O3-NaTiO2 (R-3m, no. 166) by LAK => calculated electronic band gap 0.0 eV
Os2TiAl (Fm-3m, no. 225) by r2SCAN meta-GGA => calculated electronic band gap 0.0 eV
Li5BaF7 (P31c, no. 159) by HSE06 hybrid DFT => calculated electronic band gap 10.0 eV
Tl4V2O7 (P-3m1) by HSE06 hybrid DFT => calculated electronic band gap 3.1 eV
Ba2SbBr (R-3m, no. 166) by r²SCAN+rVV10 => calculated electronic band gap 1.1 eV
SrPd2Ge2 (I4/mmm) by DFT (PBEsol) => calculated electronic band gap 0.0 eV; vs expt.: band gap 0 eV (ThCr2Si2 type, a metal, no gap)
galena (lead monosulfide) (Fm-3m, no. 225) by DFT (PBE) => calculated electronic band gap 0.5 eV; vs expt.: band gap 0.4 eV (298 K)
antifluorite sodium monoxide, under 10 GPa pressure by HSE06@PBE => calculated electronic band gap 4.2 eV
InGaN2 (Pmn2_1, no. 31), (100)-oriented surface, slab thickness = 10.0 Å by RPBE => calculated electronic band gap 1.0 eV; vs expt.: In0.5Ga0.5N (alloy, wurtzite, P63mc): band gap 1.75 eV (film, 295 K, optical absorption)
w-boron nitride (P6_3mc, no. 186) by HSE03 => calculated electronic band gap 6.3 eV; vs expt.: BN (h-BN, P63/mmc): band gap 6.1 eV
cubic dirubidium sulfide, (001)-plane biaxial strain: -1.6% by MS2 => calculated electronic band gap 2.5 eV
lithium iodide (Fm-3m, no. 225), +2% [001] uniaxial strain by PBE+SOC => calculated electronic band gap 3.8 eV; vs expt.: unstrained LiI (Fm-3m): band gap 5.9 eV